Simulation summary

* rhombohedral CdLiO (#166): HSE06 calculated direct band gap 1.29 eV, density ρ 4.96 g cm⁻³, E_hull (compound itself excluded from the hull) 214 meV per atom
* orthorhombic CeN₂Si₂V₄ (#65): PBE total magnetic moment per atom 0.00 μ_B/atom
* triclinic Br₂Cl₆TaY (#1), -0.5% uniaxial strain along [001]: PBE (remark: doubtful) reciprocal of the direction-averaged inverse hole effective mass 2.349 m₀
* orthorhombic AgBiPbTe₃ (#44): r²SCAN+rVV10 density ρ 8.16 g cm⁻³, E_coh per atom 2.97 eV/atom, Fermi-level density of states 0.057 per eV per atom
* tetragonal ordered Si₀.₅Ge₀.₂₅Sn₀.₂₅ (#115), +2% biaxial strain in the (001) plane, other dimensions held: LDA strain-induced change in total energy 9.384 meV per atom, average in-plane normal stress (+ tensile, − compressive) 3.078 GPa
* Lu2Ge2O7 (C2/m): PBE total magnetic moment per atom 0.00 μ_B/atom
* orthorhombic BaFe₂O₅Y (#51): r²SCAN maximum local magnetic moment 3.59 Bohr magnetons, net magnetization 0.00 T, energy of the lowest non-ferromagnetic order relative to the ferromagnetic state -169 meV per magnetic atom
* Pt2Si (I4/mmm), -1% biaxial strain in the (001) plane: PBEsol ε_⊥ (normal to the (001) plane) 1.198 %
* monoclinic F₂LiO₂Os (#13): r²SCAN density ρ 6.73 g cm⁻³, E_hull (compound itself excluded from the hull) 85 meV per atom, E_coh per atom 4.78 eV/atom
* NaLaBe4N4 (P4/nbm): r²SCAN density ρ 3.80 g cm⁻³, E_coh per atom 5.10 eV/atom
* hcp Ag (P63/mmc), started as hcp: MACE-MPA-0 (machine-learned potential) average volume per atom 18.0 Å³ per atom [experimental value: volume 17.81 Å³/atom (diffraction)]
* cubic nickel monoiodide (#225): PBE ΔH_f 0.22 eV/atom
* tetragonal CeO₄Se₂Th₂ (#139), temperature: 300: Boltzmann equation in PET-OMat (on a structure that the potential relaxed and DFT didn't) phonon mean free path at 50% cumulative lattice thermal conductivity at 300 K (BTE, machine-learning potential) 18.6 nm
* Cr3S4-type tricobalt tetraselenide: PBE density ρ 7.18 g cm⁻³, E_hull (compound itself excluded from the hull) 23 meV per atom, E_coh per atom 3.91 eV/atom, Fermi-level density of states 0.79 per eV per atom [experimental value: Co3Se4 (bornhardtite, Fd-3m): density 6.166 g/cm³ (calculated from X-ray cell)]
* orthorhombic Br₉Li₇O₂V₂ (#71): r²SCAN+U+rVV10 average volume per atom 19.3 Å³ per atom
* orthorhombic Cs₂KNaTe₂ (#63): HSE06 calculated energy gap 2.48 eV
* monoclinic O₈SbTaY₂ (#3): PBE (remark: doubtful) reciprocal of the direction-averaged inverse hole effective mass 3.641 m₀
* Sc5MnGe3 (P63/mcm): r²SCAN total magnetic moment per atom 0.26 μ_B/atom
* AlBNAs (R3m), -1% biaxial strain in the (0001) plane: PBEsol a 3.218 Å, c-axis lattice parameter 16.30 Å, density ρ 4.316 g cm⁻³, mean distance to the closest neighbouring atom 1.784 Å, shortest N–neighbor distance in the first coordination shell 1.580 Å, maximum distance from N to its first-shell neighbors 1.580 Å
* YGaN2 (P-4m2), +0.75% biaxial strain in the (110) plane: LAK reciprocal of the direction-averaged inverse hole effective mass 1.483 m₀, strain-induced change in total energy 1.552 meV per atom, average in-plane normal stress (+ tensile, − compressive) 1.023 GPa
* HfSiC2 (R3m), +2% uniaxial strain along [0001]: r²SCAN average Poisson strain -0.468 %
* ScInN2 (P4/mmm), -3% biaxial strain in the (001) plane, other dimensions held: HSE06 calculated energy gap 1.62 eV
* rhombohedral AgBiNa₂ (#160): r²SCAN density ρ 5.80 g cm⁻³, E_hull (compound itself excluded from the hull) 54 meV per atom, E_coh per atom 2.14 eV/atom, Fermi-level density of states 0.02 per eV per atom
* rhombohedral AlGaO₃ (#161): HSE06 average volume per atom 9.0 Å³ per atom